Calculated properties

Sc4Rh3Pd (P4/mmm)
functional: DFT-r2SCAN
remark: metallic, and in good metals electrons carry most of the heat
ratio of bulk to shear moduli (K/G): 2.78
longitudinal sound velocity: 5.35 km s⁻¹
transverse sound velocity: 2.64 km s⁻¹
Debye-averaged speed of sound: 2.96 km s⁻¹
Debye temperature: 344 K
κL,min: 0.90 W/m·K

tetragonal Au4 Ca5 Pd1 (P4/mmm)
functional: DFT-r2SCAN
remark: metallic, and in good metals electrons carry most of the heat
ratio of bulk to shear moduli (K/G): 2.40
longitudinal sound velocity: 3.34 km s⁻¹
transverse sound velocity: 1.73 km s⁻¹
Debye-averaged speed of sound: 1.94 km s⁻¹
Debye temperature: 202 K
κL,min: 0.47 W/m·K

monoclinic In1 Mn1 O6 Te1 (Pc)
functional: r2SCAN+U
ratio of bulk to shear moduli (K/G): 2.37
longitudinal sound velocity: 6.64 km s⁻¹
transverse sound velocity: 3.45 km s⁻¹
Debye-averaged speed of sound: 3.86 km s⁻¹
Debye temperature: 508 K
κL,min: 1.5 W/m·K

rhombohedral B1 Ge1 La2 Pd6 (R-3m)
functional: DFT-r2SCAN
remark: metallic, and in good metals electrons carry most of the heat
ratio of bulk to shear moduli (K/G): 3.22
longitudinal sound velocity: 4.39 km s⁻¹
transverse sound velocity: 2.06 km s⁻¹
Debye-averaged speed of sound: 2.32 km s⁻¹
Debye temperature: 261 K
κL,min: 0.68 W/m·K

orthorhombic Ba1 Cr2 S3 (Cmcm)
functional: DFT-r2SCAN
ratio of bulk to shear moduli (K/G): 2.16
longitudinal sound velocity: 3.81 km s⁻¹
transverse sound velocity: 2.04 km s⁻¹
Debye-averaged speed of sound: 2.28 km s⁻¹
Debye temperature: 240 K
κL,min: 0.55 W/m·K

monoclinic Bi1 I1 Mn1 Se2 (C2/m)
functional: r2SCAN+rVV10
ratio of bulk to shear moduli (K/G): 1.70
longitudinal sound velocity: 3.23 km s⁻¹
transverse sound velocity: 1.86 km s⁻¹
Debye-averaged speed of sound: 2.06 km s⁻¹
Debye temperature: 204 K
κL,min: 0.43 W/m·K

cubic Ba2 Fe1 O6 Zn1 (Fm-3m)
functional: r2SCAN+U
remark: metallic, and in good metals electrons carry most of the heat
ratio of bulk to shear moduli (K/G): 2.31
longitudinal sound velocity: 5.53 km s⁻¹
transverse sound velocity: 2.90 km s⁻¹
Debye-averaged speed of sound: 3.24 km s⁻¹
Debye temperature: 414 K
κL,min: 1.2 W/m·K

tetragonal Ag1 Al1 Au1 Pd1 (P4mm)
functional: DFT-r2SCAN
remark: metallic, and in good metals electrons carry most of the heat
ratio of bulk to shear moduli (K/G): 3.64
longitudinal sound velocity: 4.04 km s⁻¹
transverse sound velocity: 1.81 km s⁻¹
Debye-averaged speed of sound: 2.05 km s⁻¹
Debye temperature: 242 K
κL,min: 0.68 W/m·K

monoclinic Cr2 O7 Si2 (C2/m)
functional: r2SCAN+U
ratio of bulk to shear moduli (K/G): 2.15
longitudinal sound velocity: 8.95 km s⁻¹
transverse sound velocity: 4.79 km s⁻¹
Debye-averaged speed of sound: 5.35 km s⁻¹
Debye temperature: 728 K
κL,min: 2.2 W/m·K

hexagonal Al12 La2 Pd7 (P-6)
functional: DFT-r2SCAN
remark: metallic, and in good metals electrons carry most of the heat
ratio of bulk to shear moduli (K/G): 2.40
longitudinal sound velocity: 5.46 km s⁻¹
transverse sound velocity: 2.83 km s⁻¹
Debye-averaged speed of sound: 3.16 km s⁻¹
Debye temperature: 365 K
κL,min: 0.93 W/m·K

trigonal S (P3221)
functional: r2SCAN+rVV10
ratio of bulk to shear moduli (K/G): 1.69
longitudinal sound velocity: 3.86 km s⁻¹
transverse sound velocity: 2.22 km s⁻¹
Debye-averaged speed of sound: 2.46 km s⁻¹
Debye temperature: 255 K
κL,min: 0.56 W/m·K
experiment: S (Fddd): Debye temperature 187.5 K (single crystal, from elastic constants, ultrasonic wave velocities)

orthorhombic Bi1 O4 V1 (Pbcn)
functional: DFT-r2SCAN
ratio of bulk to shear moduli (K/G): 2.40
longitudinal sound velocity: 4.52 km s⁻¹
transverse sound velocity: 2.34 km s⁻¹
Debye-averaged speed of sound: 2.62 km s⁻¹
Debye temperature: 329 K
κL,min: 0.91 W/m·K

Ca5Cu2Cd (I4/mcm)
functional: DFT-r2SCAN
remark: metallic, and in good metals electrons carry most of the heat
ratio of bulk to shear moduli (K/G): 2.11
longitudinal sound velocity: 3.97 km s⁻¹
transverse sound velocity: 2.14 km s⁻¹
Debye-averaged speed of sound: 2.39 km s⁻¹
Debye temperature: 232 K
κL,min: 0.49 W/m·K

monoclinic Mg1 O8 V4 (Pm)
functional: r2SCAN+U
ratio of bulk to shear moduli (K/G): 2.06
longitudinal sound velocity: 7.16 km s⁻¹
transverse sound velocity: 3.89 km s⁻¹
Debye-averaged speed of sound: 4.33 km s⁻¹
Debye temperature: 588 K
κL,min: 1.7 W/m·K

tetragonal Ba2 Cl1 In1 O3 (P4/nmm)
functional: DFT-r2SCAN
ratio of bulk to shear moduli (K/G): 2.01
longitudinal sound velocity: 4.54 km s⁻¹
transverse sound velocity: 2.48 km s⁻¹
Debye-averaged speed of sound: 2.77 km s⁻¹
Debye temperature: 307 K
κL,min: 0.73 W/m·K

orthorhombic In5 Pd1 Sc6 (Cmmm)
functional: DFT-r2SCAN
remark: metallic, and in good metals electrons carry most of the heat
ratio of bulk to shear moduli (K/G): 2.43
longitudinal sound velocity: 4.43 km s⁻¹
transverse sound velocity: 2.29 km s⁻¹
Debye-averaged speed of sound: 2.56 km s⁻¹
Debye temperature: 274 K
κL,min: 0.65 W/m·K

monoclinic Pd1 Pt5 Zn6 (P2/m)
functional: DFT-r2SCAN
remark: metallic, and in good metals electrons carry most of the heat
ratio of bulk to shear moduli (K/G): 2.69
longitudinal sound velocity: 4.45 km s⁻¹
transverse sound velocity: 2.22 km s⁻¹
Debye-averaged speed of sound: 2.49 km s⁻¹
Debye temperature: 307 K
κL,min: 0.85 W/m·K

triclinic In1 P1 S3 Se1 (P1)
functional: r2SCAN+rVV10
ratio of bulk to shear moduli (K/G): 1.85
longitudinal sound velocity: 3.52 km s⁻¹
transverse sound velocity: 1.97 km s⁻¹
Debye-averaged speed of sound: 2.19 km s⁻¹
Debye temperature: 223 K
κL,min: 0.49 W/m·K

triclinic Ag1 In3 Se5 (P1)
functional: r2SCAN+rVV10
ratio of bulk to shear moduli (K/G): 2.31
longitudinal sound velocity: 3.15 km s⁻¹
transverse sound velocity: 1.65 km s⁻¹
Debye-averaged speed of sound: 1.85 km s⁻¹
Debye temperature: 181 K
κL,min: 0.39 W/m·K

ScAgAl (P63/mmc)
functional: DFT-r2SCAN
remark: metallic, and in good metals electrons carry most of the heat
ratio of bulk to shear moduli (K/G): 1.72
longitudinal sound velocity: 5.49 km s⁻¹
transverse sound velocity: 3.14 km s⁻¹
Debye-averaged speed of sound: 3.49 km s⁻¹
Debye temperature: 391 K
κL,min: 0.93 W/m·K

tetragonal Al1 In1 Mg1 Te4 (I-4)
functional: r2SCAN+rVV10
ratio of bulk to shear moduli (K/G): 1.85
longitudinal sound velocity: 3.28 km s⁻¹
transverse sound velocity: 1.84 km s⁻¹
Debye-averaged speed of sound: 2.04 km s⁻¹
Debye temperature: 189 K
κL,min: 0.37 W/m·K

ScHfMn4 (F-43m)
functional: DFT-r2SCAN
remark: metallic, and in good metals electrons carry most of the heat
ratio of bulk to shear moduli (K/G): 1.00
longitudinal sound velocity: 5.02 km s⁻¹
transverse sound velocity: 3.29 km s⁻¹
Debye-averaged speed of sound: 3.60 km s⁻¹
Debye temperature: 425 K
κL,min: 1.0 W/m·K

spinel MnIn2O4
functional: r2SCAN+U
ratio of bulk to shear moduli (K/G): 2.71
longitudinal sound velocity: 5.97 km s⁻¹
transverse sound velocity: 2.97 km s⁻¹
Debye-averaged speed of sound: 3.33 km s⁻¹
Debye temperature: 420 K
κL,min: 1.2 W/m·K

hexagonal Ag1 Ge1 Sc1 (P-62m)
functional: DFT-r2SCAN
remark: metallic, and in good metals electrons carry most of the heat
ratio of bulk to shear moduli (K/G): 1.71
longitudinal sound velocity: 5.19 km s⁻¹
transverse sound velocity: 2.97 km s⁻¹
Debye-averaged speed of sound: 3.30 km s⁻¹
Debye temperature: 373 K
κL,min: 0.89 W/m·K

hexagonal Ca1 Ge1 Zn1 (P63/mmc)
functional: DFT-r2SCAN
remark: metallic, and in good metals electrons carry most of the heat
ratio of bulk to shear moduli (K/G): 1.23
longitudinal sound velocity: 5.09 km s⁻¹
transverse sound velocity: 3.18 km s⁻¹
Debye-averaged speed of sound: 3.51 km s⁻¹
Debye temperature: 375 K
κL,min: 0.82 W/m·K

orthorhombic C2 Li1 N4 Y1 (Pbcn)
functional: DFT-r2SCAN
ratio of bulk to shear moduli (K/G): 2.62
longitudinal sound velocity: 4.65 km s⁻¹
transverse sound velocity: 2.34 km s⁻¹
Debye-averaged speed of sound: 2.62 km s⁻¹
Debye temperature: 331 K
κL,min: 0.93 W/m·K

tetragonal Ba1 Ge2 In1 Mg1 (I-4m2)
functional: DFT-r2SCAN
remark: metallic, and in good metals electrons carry most of the heat
ratio of bulk to shear moduli (K/G): 1.85
longitudinal sound velocity: 3.89 km s⁻¹
transverse sound velocity: 2.18 km s⁻¹
Debye-averaged speed of sound: 2.42 km s⁻¹
Debye temperature: 245 K
κL,min: 0.53 W/m·K

triclinic Ca1 Fe1 O14 P4 V1 (P1)
functional: r2SCAN+U
ratio of bulk to shear moduli (K/G): 1.52
longitudinal sound velocity: 6.29 km s⁻¹
transverse sound velocity: 3.72 km s⁻¹
Debye-averaged speed of sound: 4.13 km s⁻¹
Debye temperature: 529 K
κL,min: 1.4 W/m·K

AuZnSb (F-43m)
functional: DFT-r2SCAN
remark: metallic, and in good metals electrons carry most of the heat
ratio of bulk to shear moduli (K/G): 6.96
longitudinal sound velocity: 3.28 km s⁻¹
transverse sound velocity: 1.14 km s⁻¹
Debye-averaged speed of sound: 1.29 km s⁻¹
Debye temperature: 138 K
κL,min: 0.40 W/m·K

hexagonal Au6 Ge3 La2 (P-62m)
functional: DFT-r2SCAN
remark: metallic, and in good metals electrons carry most of the heat
ratio of bulk to shear moduli (K/G): 5.83
longitudinal sound velocity: 3.13 km s⁻¹
transverse sound velocity: 1.17 km s⁻¹
Debye-averaged speed of sound: 1.33 km s⁻¹
Debye temperature: 142 K
κL,min: 0.39 W/m·K

trigonal Ga2 Mg1 Pd2 Zr1 (P-3m1)
functional: DFT-r2SCAN
remark: metallic, and in good metals electrons carry most of the heat
ratio of bulk to shear moduli (K/G): 2.64
longitudinal sound velocity: 4.62 km s⁻¹
transverse sound velocity: 2.32 km s⁻¹
Debye-averaged speed of sound: 2.60 km s⁻¹
Debye temperature: 302 K
κL,min: 0.78 W/m·K

monoclinic Cr1 Cu1 P2 S6 (P21/c)
functional: r2SCAN+rVV10
ratio of bulk to shear moduli (K/G): 1.68
longitudinal sound velocity: 4.68 km s⁻¹
transverse sound velocity: 2.70 km s⁻¹
Debye-averaged speed of sound: 3.00 km s⁻¹
Debye temperature: 330 K
κL,min: 0.77 W/m·K